When C8H8O4W (Aea2, 84 atoms per cell, 200 K, diffraction) is measured, the volume of the unit cell is 996.5 Å³, or 11.86 Å³ per atom.

Researchers measured Nd3GaFeS7 (P63, 24 atoms per cell, 293 K, diffraction) and found that its volume of the unit cell is 515.8 Å³, or 21.49 Å³ per atom.

Researchers measured SrS (cubic, Fm-3m, 8 atoms per cell) and found that its volume of the unit cell is 218.2 Å³, or 27.27 Å³ per atom.

When C8H7NO3S (P21/m, 40 atoms per cell, 173 K, diffraction) is measured, the volume of the unit cell is 428.7 Å³, or 10.72 Å³ per atom.

Researchers measured ScFeZn2O5 ((1,2)-type, P63/mmc, Z = 2) and found that its volume of the unit cell is 209.5 Å³, or 11.64 Å³ per atom.

Researchers measured EuS (fcc, Fm-3m, Z = 4, 298 K) and found that its volume of the unit cell is 212.6 Å³, or 26.57 Å³ per atom.

Researchers measured PbBr2 (Pnma, Z = 4, diffraction) and found that its volume of the unit cell is 358.1 Å³, or 29.84 Å³ per atom.

Researchers measured NiS (millerite, R3m, hexagonal axes, Z = 9) and found that its volume of the unit cell is 250.5 Å³, or 13.92 Å³ per atom.

When HfCoSb (F-43m, Z = 4) is measured, the volume of the unit cell is 220.3 Å³, or 18.36 Å³ per atom.

Researchers measured In9Se14 (P63/m, Z = 2, 100 K, diffraction) and found that its volume of the unit cell is 1692 Å³, or 36.78 Å³ per atom.

When GdRh3C (cubic perovskite, Pm-3m, 5 atoms per cell, powder XRD) is measured, the volume of the unit cell is 71.37 Å³, or 14.27 Å³ per atom.

When As (α-As (hR2-As type), R-3m, hexagonal axes, 6 atoms per cell, 298 K) is measured, the volume of the unit cell is 129.2 Å³, or 21.53 Å³ per atom.

When Li2PbF6 (Li2ZrF6 type, P-31m, 9 atoms per cell) is measured, the volume of the unit cell is 101.3 Å³, or 11.26 Å³ per atom.

When CsLuW2O8 (P2/c, 24 atoms per cell, diffraction) is measured, the volume of the unit cell is 346.4 Å³, or 14.43 Å³ per atom.

When Ca2Fe2O5 (Pnma, Z = 4, diffraction) is measured, the volume of the unit cell is 446.3 Å³, or 12.40 Å³ per atom.

When SnPd3 (Pm-3m, Z = 1, diffraction) is measured, the volume of the unit cell is 62.85 Å³, or 15.71 Å³ per atom.

When C16H12CoN8 (P-1, 37 atoms per cell, 293 K, diffraction) is measured, the volume of the unit cell is 412 Å³, or 11.13 Å³ per atom.

When S (C2/c, 8 atoms per cell, 163 K, diffraction) is measured, the volume of the unit cell is 196.4 Å³, or 24.55 Å³ per atom.

When BiClF8 (P-1, 20 atoms per cell, diffraction) is measured, the volume of the unit cell is 308.7 Å³, or 15.43 Å³ per atom.

Researchers measured Dy (hcp, P63/mmc, 2 atoms per cell) and found that its volume of the unit cell is 63.02 Å³, or 31.51 Å³ per atom.

Researchers measured C6H7ClN (P-1, Z = 2, 173 K, diffraction) and found that its volume of the unit cell is 308.7 Å³, or 10.29 Å³ per atom.

When Ti4AlN3 (hexagonal, P63/mmc, 16 atoms per cell) is measured, the volume of the unit cell is 181.3 Å³, or 11.33 Å³ per atom.

Researchers measured PH2NF2 (P21/c, Z = 4, diffraction) and found that its volume of the unit cell is 296.6 Å³, or 12.36 Å³ per atom.

When MnS (rock salt, Fm-3m, 8 atoms per cell, diffraction reference card) is measured, the volume of the unit cell is 142.6 Å³, or 17.82 Å³ per atom.